Computed values

C₁₀H₆O₆ in C2/c, monoclinic, at a pressure of 1 GPa; r2SCAN+D3(BJ) (remark: doubtful: two programs disagree under rVV10); lattice parameter a: 12.63 Å; lattice parameter b: 6.526 Å; c-axis lattice parameter: 9.946 Å; minimum first-shell coordination distance d_min of H: 1.012 Å; volume strain ε_V: -5.814 % [expt.: C10H6O6 (C2/c): a = 13.226, b = 6.747, c = 10.358 Å (296 K, X-ray diffraction, on the paper's own axes)]
chalcopyrite AgAlSe2 in I-42d, Mn on Al's site; r2SCAN with HSE06 band edges (remark: further charges may be stable); zero-phonon line energy E_ZPL for capture of an electron by the defect with charge 0: 1.48 eV; relaxation energy for electron capture in charge state 0: 0.15 eV; peak photon energy emitted if electron capture by the 0 charge state is radiative: 1.32 eV; luminescence band width at 300 K for capture of an electron by the defect with charge 0: 0.21 eV
YTeF in P4/nmm, tetragonal; r2SCAN shifted to the HSE06 gap; refractive index n (λ → ∞): 2.60; electronic contribution to the dielectric constant: 6.76; index of refraction n for 589 nm light: 2.88; birefringence in the long-wavelength limit: 0.479; birefringence (λ = 589 nm): 0.665; E_onset (direct absorption, α = 1/μm): 1.73 eV
Ga₄Pt₂Sr₃ in C2/m, monoclinic; r²SCAN (remark: metallic, and in good metals electrons carry most of the heat); K/G: 2.24; speed of sound (longitudinal): 3.55 km s⁻¹; transverse speed of sound: 1.88 km s⁻¹; mean sound speed: 2.10 km s⁻¹; θ_D: 216 K; κ_ph,min: 0.49 W/(m·K)